Calculated properties

Fe4Co3 in R-3m | DFT-r2SCAN | L* value: 76 | a* value: -1 | b*: 0.00 | colour coordinate C* (CIELAB): 1
Ge6SSeTe4 in P3m1, -2% biaxial strain in the (0001) plane | rVV10 | lowest zone-center optical phonon frequency (negative if imaginary): 29.03 cm⁻¹
KLiThSe3 in Cmcm, orthorhombic | r²SCAN+rVV10 | electron DOS effective mass: 0.91 m_0 | effective density of states for electrons at room temperature: 2.2e+19 cm⁻³ | energy distance from the lowest conduction band to the next: 0.13 eV | m_h*: 2.0 m_0 | m_dh*: 8.1 m_0 | effective density of states in the valence band at room temperature: 5.8e+20 cm⁻³
cubic ZrN(100)/antifluorite Rh2P(111) stack | r²SCAN+rVV10 | ideal work of separation: 2.75 J/m^2 | closest atomic contact across the interface: 2.10 Å | work function of ZrN minus that of Rh2P: -2.46 eV
ScTiCo4 in F-43m, cubic | DFT-r2SCAN | V_zz(Sc): 0.00 ×10²¹ V/m² | V_zz(Ti): 0.00 ×10²¹ V/m² | V_zz(Co): -5.86 ×10²¹ V/m² | η of the EFG at Co: 0.00 | magnitude of the Co quadrupole coupling constant: 59.5 MHz | highest zero-field quadrupole resonance frequency of the Co nuclei: 12.8 MHz
Mn4AlSnC2 in P-6m2, (11-20) surface, 4.4 Å film | DFT-r2SCAN (remark: not the ground state) | net magnetic moment μ: 1.44 μB per atom
BaVO3 in R-3m, rhombohedral | DFT-HSE06 | max. atomic spin moment m_s: 1.110 Bohr magnetons
Cs2YbBr2F2 in I4/mmm, tetragonal | r²SCAN+rVV10 | E_hull: 117 meV/atom | cohesive energy of the solid: 4.03 eV atom⁻¹ | density ρ: 5.35 g cm⁻³ | ΔH_f (incl. SOC): -2.786 eV atom⁻¹
Na3LiCl3Br in P4/mmm, tetragonal | BEEF-vdW | polycrystalline shear wave velocity: 2.621 km/s | θ_D from elastic constants: 304.3 K
Ba2Cu2S3 in C2/m, monoclinic, hole-type charge carriers | r²SCAN + spin-orbit coupling (remark: The undoped crystal's own electrons and holes change the coefficient by 10 μV/K or more up to 10¹⁸ per cm³ at 600 K and up to 10¹⁹ at 900 K, and the second set's often at heavier doping and lower temperature too. Those values, of which some even have their sign reversed, hang on the gap, and on giving electrons and holes the same relaxation time. r2SCAN usually makes a gap too narrow. HSE06 gives these bands a gap of 1.49 eV) | S (300 K, doping 1e+18 cm⁻³): 576 μV/K | S (300 K, doping 1e+19 cm⁻³): 379 μV/K | S (300 K, doping 1e+20 cm⁻³): 197 μV/K | S (300 K, doping 1e+21 cm⁻³): 76 μV/K
La4SnSe3 in I4/mmm, tetragonal | r²SCAN+D3(BJ) | electronic density of states near the Fermi level (within about 0.4 eV): 0.445 states/eV per atom
F-43m ScAuSn(110) on Pnma Sb2S3(100) | r²SCAN+rVV10 | ideal work of separation: 1.21 J/m^2 | closest atomic contact across the interface: 2.46 Å | interface dipole potential: -0.63 eV
Zr5Sn3 in P63/mcm, hexagonal | HSE06+D3 | formation energy from the elements: -0.77 eV atom⁻¹; vs experimental value: formation enthalpy = -569.6 kJ/mol, or -0.7379 eV/atom (direct synthesis calorimetry)
Ba3B6O11F2 in P21, monoclinic | DFT-HSE06 | calculated minimum direct energy gap: 7.08 eV | calculated band gap in the presence of spin-orbit coupling: 7.08 eV
Rb3Ca2H4F3 in Immm, orthorhombic | DFT-r2SCAN | b-axis hole mass m_h,b: 2.6 m_0 | hole effective mass along the a axis: 3.8 m_0 | hole mass parallel to the c-axis: 20 m_0
BaMnCl5 in Cc | DFT-HSE06 | calculated minimum direct energy gap: 2.45 eV
Ba2ScAlSe5 in Cmc21, orthorhombic | r²SCAN+rVV10 | magnitude of the Al quadrupole coupling constant: 4.90 MHz | highest zero-field quadrupole resonance frequency of the Al nuclei: 1.38 MHz
ZrSnO4 in I-4m2 | rigid-ion Morse (force field) (remark: without LO-TO splitting) | top zone-centre optical mode: 891 cm⁻¹
ordered Cd0.2Zn0.8Te in P3m1, trigonal | r²SCAN+rVV10 | E_hull: 18 meV/atom | cohesive energy of the solid: 2.57 eV atom⁻¹ | density ρ: 5.73 g cm⁻³ | ΔH_f (incl. SOC): -0.504 eV atom⁻¹
Tl3U2NpSe6 in C2/m, monoclinic | r²SCAN+rVV10 | effective mass of electrons: 0.47 m_0
ruthenium monosilicide in P21/c, monoclinic | DFT-r2SCAN | Ru 4d contribution to N(E_F) in states per eV per Ru atom: 0.68 | Si 3p contribution to N(E_F) in states per eV per Si atom: 0.17
CaCu2SiS4 in I-42m, +0.8% uniaxial strain along [100] | DFT-PBEsol | lowest zone-center optical phonon frequency (negative if imaginary): 57.61 cm⁻¹ | relative permittivity ε_r (electronic contribution, averaged over directions): 7.087 | zero-frequency electronic refractive index (directional average): 2.662
Co-Fe-Nb amorphous alloy (29 at.% Fe and 11 at.% Nb, balance Co) | DFT-r2SCAN (remark: a learned potential made the glass; some cells are partly ordered; this method failed its lab check) | vibrational thermal conductivity κ_vib (300 K): 0.96 W/(m·K)
Pr3Si2O7Cl3 in P21, monoclinic | DFT-r2SCAN | rms vibrational amplitude of praseodymium along a single axis at T = 298 K: 0.076 Å | rms vibrational amplitude of silicon along a single axis at T = 298 K: 0.068 Å | rms vibrational amplitude of oxygen along a single axis at T = 298 K: 0.090 Å | rms vibrational amplitude of chlorine along a single axis at T = 298 K: 0.104 Å